Computed values

r2SCAN+rVV10 run on ordered Cs0.25Rb0.75F (space group Pm-3m, cubic) finished: enthalpy of formation = -2.90 eV atom⁻¹
G0W0@r2SCAN run on yttrium orthoaluminate (YAlO3) (space group R-3c, rhombohedral) finished: smallest direct quasiparticle gap from G0W0 on top of r2SCAN = 7.77 eV, ΔE_g (direct minus fundamental, G0W0 from r²SCAN) = 0.04 eV
a constant relaxation time in r2SCAN with spin-orbit coupling run on palladium(II) bromide (PdBr2) (space group C2/c, monoclinic), temperature: 600 finished: S (undoped, T = 600 K) = -418 uV/K
GGA-PBEsol run on aluminum hydride (AlH3) (space group R-3c, rhombohedral), at 20 gigapascals finished: average volume per atom = 6.1 Å³/atom [lab value: AlH3 (Pnnm) at ambient pressure: volume = 9.52 Å³/atom (293 K, diffraction)]